Calculated properties

Task: estimate the HSE result for Rb5NpO6 [C2/m, monoclinic].
Answer: computed Eg^dir 3.29 eV, computed Eg (with SOC) 2.92 eV and computed lowest direct energy gap with spin–orbit effects 2.94 eV

Q: What does HSE give for Ba2(CN2)Cl2 [C2/m, monoclinic]?
A: The computed Eg^dir is 5.36 eV.

Task: estimate the HSE result for Mg2Sc3TiS8 [R-3m, rhombohedral].
Answer: computed Eg^dir 2.10 eV

Q: What does HSE give for K2B12H12 [Fm-3, cubic]?
A: The computed Eg^dir is 6.90 eV and the computed Eg (with SOC) is 6.82 eV.

Task: estimate the HSE result for Ag2BeSnTe4 [I-42m, tetragonal].
Answer: computed Eg^dir 0.31 eV, computed Eg (with SOC) 0.07 eV and computed lowest direct energy gap with spin–orbit effects 0.07 eV

In experiments on Mo0.5W0.5Se2 (monolayer, P63/mmc), the optical gap is 1.63 eV (monolayer, 12 K, photoluminescence). In experiments on WMoSe4 (alloy, P63/mmc), the smallest direct gap is 1.6 eV (80 K, reflectance).
Task: estimate the HSE06+D3 result for WMoSe4 [Pm].
Answer: computed Eg^dir 1.78 eV, computed Eg (with SOC) 1.12 eV, density ρ 8.72 g/cm³ and energy above the convex hull of competing phases 2 meV per atom

Task: estimate the HSE result for NaLi2LaAs2 [P-3m1].
Answer: computed Eg^dir 1.63 eV and computed Eg (with SOC) 0.98 eV

Q: What does HSE give for KCa2ReN4 [Pmn21]?
A: The computed Eg^dir is 4.11 eV, the computed Eg (with SOC) is 3.96 eV and the computed lowest direct energy gap with spin–orbit effects is 4.09 eV.

Q: What does HSE give for MnS3O9 [Cc, monoclinic]?
A: The computed Eg^dir is 3.29 eV.

Q: What does r2SCAN+rVV10 give for Sc4C3 [I-43d, cubic]?
A: The computed Eg^dir is 0.54 eV.

Experimentally, Bi2O3 (β, tetragonal, P-421c) has a band gap of 2.58 eV.
Q: What does r2SCAN+rVV10 give for Bi2O3 [Iba2, orthorhombic]?
A: The computed Eg^dir is 2.68 eV.

Q: What does HSE give for La2SnO5 [Pnma, orthorhombic]?
A: The computed Eg^dir is 4.63 eV.

Q: What does r²SCAN give for Cd2MnS3 [Cm]?
A: The computed Eg^dir is 1.86 eV.

Experiment gives Cs2HgSe2 (Pbam) a band gap of 2.9 eV (powder, diffuse reflectance).
Q: What does RPBE give for Cs2HgSe2 [Pbam]?
A: The computed Eg^dir is 1.81 eV.

Task: estimate the r2SCAN+rVV10 result for CdSb2 [I4122, tetragonal].
Answer: computed Eg^dir 0.51 eV

Task: estimate the HSE result for Sr2Eu(BO3)2 [C2/m, monoclinic].
Answer: computed Eg^dir 1.33 eV

Task: estimate the GW (G0W0 from r2SCAN) result for PbZr3O8 [I-42m, tetragonal].
Answer: computed Eg^dir 3.83 eV, quasiparticle weight at the valence band maximum 0.75, CBM quasiparticle weight Z 0.80, computed Eg (with SOC) 3.76 eV and computed lowest direct energy gap with spin–orbit effects 3.86 eV

Q: What does r2SCAN+rVV10 give for C23H14N2 [P21, monoclinic]?
A: The computed Eg^dir is 2.11 eV.

Q: What does HSE give for ZnTiV(PO4)3 [Cc, monoclinic]?
A: The computed Eg^dir is 2.58 eV.

Task: estimate the GW (G0W0 from r2SCAN) result for InCrF6 [R-3, rhombohedral].
Answer: computed Eg^dir 6.04 eV, computed Eg (with SOC) 6.05 eV, energy separation between the spin-up and spin-down valence band maxima 3.23 eV, absolute energy difference between the majority- and minority-spin CBMs 0.66 eV, quasiparticle weight at the valence band maximum 0.75 and CBM quasiparticle weight Z 0.77

Task: estimate the r2SCAN+rVV10 result for C12H32Er2O22 [P-1] (remark: 4f levels left out).
Answer: computed Eg^dir 5.74 eV

Task: estimate the HSE result for Mg3SiO4F2 [Pnma, orthorhombic].
Answer: computed Eg^dir 7.19 eV and computed Eg (with SOC) 7.19 eV

Task: estimate the HSE result for RbCrSnCl6 [P312, trigonal].
Answer: computed Eg^dir 2.77 eV and computed Eg (with SOC) 2.73 eV

Task: estimate the HSE result for Na3Mn3GeO8 [C2/m, monoclinic].
Answer: computed Eg^dir 3.25 eV